Calculated properties

crystal	space group	case	theory	remark	net magnetic moment μ [μ_B/atom]	lab value
Ni3V	I4/mmm, tetragonal	on the lattice of NbNi3	PBEsol	-	0.0	-
Br3I3LaNaSn	P3, trigonal	-	r2SCAN+rVV10	-	0.0	-
BiSr2	I4/mmm, tetragonal	-	r²SCAN	-	0.0	-
GaTa2V3	Cm, monoclinic	-	r²SCAN	the magnetic order is undecided	0.0	-
CsKSe	P4/nmm, tetragonal	-	HSE06	-	0.0	-
MgNi2O4	I41/amd, tetragonal	-	r²SCAN	-	0.3	-
alpha-tin monosulfide	-	-	HSE06	-	0.0	-
LiTlSO4	P63	-	HSE06	-	0.0	-
ThZrO2Se2	P4mm	-	optB86b-vdW	-	0.0	-
Cl2Mn2O	I-4m2, tetragonal	-	r2SCAN+U	-	0.0	-
lead orthosilicate	Imm2, orthorhombic	-	r²SCAN	-	0.0	-
Al2O4V	P4122, tetragonal	-	r²SCAN	-	0.0	-
AlCoCu(110)	F-43m, cubic	5.9 Å film	PBEsol	doubtful	0.3	-
Fe3Pt	I4/mmm, tetragonal	-	r²SCAN	-	2.3	Fe0.75Pt0.25 (Pm-3m): saturation moment per atom = 2.15 μB
HoLi3O3	R-3c, rhombohedral	-	r²SCAN	4f moments left out	0.0	-
LiYSn	P63mc	-	PBE	-	0.0	-
Rb2MnBr4	I4/mmm	-	r2SCAN+U+rVV10	-	0.0	-
CaAgCuO4	C2/c	-	r²SCAN	-	0.0	-
Ba4Mg3Sn20	R3m, rhombohedral	-	r²SCAN	-	0.0	-
BaGe2Pt2	P4/nmm, tetragonal	-	r2SCAN+rVV10	-	0.0	-
LuSc(BO3)2	P2/c	-	r²SCAN	-	0.0	-
BaMg2In2	I4/mmm	-	PBEsol	-	0.0	-
beryllium carbonate	P212121, orthorhombic	-	r²SCAN	-	0.0	-
H4Pd3	R-3m, rhombohedral	-	r2SCAN+rVV10	-	0.0	-